Calculated properties

compound & symmetry & case & functional & mean atomic volume [A^3/atom] & observed \\
\hline
Pd & Fm$\bar{3}$m, #225 & +1.2% uniaxial strain along [001] & PBE & 15.4 & unstrained Pd (Fm-3m): volume = 14.71 Å³/atom (diffraction) \\
Li3Br2Cl & Cmc21 & - & r²SCAN+rVV10 & 22.9 & - \\
MgAgP & F-43m & - & PBEsol & 18.4 & - \\
zinc blende InP & - & - & WC & 25.3 & volume = 25.03 Å³/atom (diffraction) \\
V2B2C & R-3m & - & r2SCAN & 8.3 & - \\
AuCu3-type YIn$_{3}$ & - & - & PBE & 24.9 & volume = 24.33 Å³/atom (diffraction) \\
ThRu$_{2}$GeP & I4mm, #107 & - & r2SCAN & 17.4 & - \\
Si$_{2}$CSn & Fmm2, #42 & +2% uniaxial strain along [001] & PET-OMat-S (machine-learned potential) & 19.2 & - \\
CuPdTi2Se4 & C2/m & - & r²SCAN+rVV10 & 17.8 & - \\
AuAlPt$_{2}$F$_{12}$ (gold aluminum platinum fluoride) & P$\bar{1}$, #2 & - & PET-MAD-S 1.6 (machine-learned potential) & 12.9 & - \\
BaCeCl$_{3}$F$_{3}$ & P$\bar{6}$, #174 & - & r2SCAN & 20.9 & - \\
MgGeN$_{2}$ & I$\bar{4}$2d, #122 & - & HSE06 & 11.7 & - \\
LiTc & P-6m2 & no spin & r2SCAN & 15.3 & - \\
NaBF4 & I-4 & - & PBE & 22.4 & NaBF4 (Cmcm): volume = 12.11 Å³/atom (diffraction) \\
CsCl-type ScAg & - & - & PBE & 20.3 & volume = 19.86 Å³/atom (diffraction) \\
Os2Rh & Cmcm & - & PBE & 14.1 & - \\